At the r²SCAN+rVV10 with HSE06 band edges level, a BaTiF₆(112̄0)/NaBr(110) stack shows a band offset VBM(film) − VBM(substrate) of -3.96 eV and a band offset CBM(film) − CBM(substrate) of -2.66 eV.
According to LDA, RbIF₆ (#166) has a mean atomic volume of 16.3 Å³/atom.
At the r²SCAN+rVV10 level, Ba₂ZnSbAs (#11) shows a barium phonon band centre of 80 1/cm, a zinc phonon band centre of 134 1/cm, an antimony phonon band centre of 90 1/cm and an arsenic phonon band centre of 141 1/cm.
At the r²SCAN+U level, CuGaRhO4 (P4122) (remark: Some of its fitted couplings may be false, so none of these values can be relied on) shows an average on-site plus induced spin moment μs per Cu of 1 μB.
According to r²SCAN, Ag interstitial migration in diamond-cubic C (q=0, unpaired electrons: 3) (remark: If the spin changes on the way, to 1 unpaired electrons, the barrier in r2SCAN could be as low as 4.51 eV; If the spin changes on the way, to 1 unpaired electrons, the barrier in HSE06 could be as low as 4.36 eV) has a migration barrier for 3D percolation of 6.19 eV.
At the r²SCAN shifted to the HSE06 gap level, AgF (#187) shows a calculated energy difference ΔE (absorption onset minus band gap) of 1.15 eV, a lowest photon energy with direct absorption coefficient α_dir ≥ 10 μm⁻¹ of 3.67 eV, a direct-transition absorption coefficient α(589 nm) of 0.00 per μm and an ideal solar cell efficiency η (thickness L = 0.5 μm, direct absorption) of 5.0 %.
At the HSE06 level, BaSrCdSb2 (Cmc21) shows a calculated lowest direct bandgap of 1.170 eV and a hole effective mass (harmonic mean over directions) of 0.249 m_e.
At the r²SCAN+rVV10 with HSE06 band edges level, Sb-site Se (Se_Sb) in Ba₅Sb₄ (#64) (Wyckoff 8d, x = 0.2, y = 0, z = 0) shows an unpaired-spin count for q = +1 of 0.00, an unpaired-spin count for q = 0 of 1 and an unpaired-spin count for q = -1 of 0.00.
According to r²SCAN, Sr2Zn2GeSi (P-6m2) has a Ge quadrupolar coupling constant CQ (absolute value) of 6.28 MHz, a highest Ge NQR frequency of 1.05 MHz, an electric field gradient Vzz at Si of -0.67 ×10²¹ V/m² and a ηQ(Si) of 0.00.
At the r²SCAN+rVV10 level, RuSb₂ (#140) (nonmagnetic calculation) shows a mean atomic volume of 19.9 Å³/atom. Experiment gives RuSb2 (Pnnm) a volume of 21.05 Å³/atom (diffraction).
According to r²SCAN, MnIrZn₂ (#225) has a ħω_p (intraband, unscreened) of 4.79 eV, a first (lowest) plasmon energy of 14.59 eV, an absorptance averaged over the solar spectrum in the opaque limit of 40 %, a visible light transmittance of a 10 nm film of 21 % and an average imaginary part of the interband relative permittivity (800–2500 nm) of 29.
At the r²SCAN level, AgCuGa₂O₄ (#187) shows a highest polar LO phonon frequency of 758 1/cm.